Values from experiment

## Li3Fe2(PO4)3 (rhombohedral (NASICON type), R-3, hexagonal axes, 120 atoms per cell)
Lab-measured results
volume of the conventional unit cell: 1345 Å³, or 11.21 Å³ per atom

## Rb2SnCl6 (cubic, Fm-3m, 36 atoms per cell, 293 K, X-ray diffraction)
Lab-measured results
volume of the conventional unit cell: 1042 Å³, or 28.94 Å³ per atom

## LaTiNO2 (alloy, Imma, Z = 4, powder XRD)
Lab-measured results
volume of the conventional unit cell: 245.5 Å³, or 12.28 Å³ per atom

## Na3KAl4Si4O16 (nepheline, P63, Z = 2, hexagonal, rounded value for solid solution range)
Lab-measured results
volume of the conventional unit cell: 727.5 Å³, or 12.99 Å³ per atom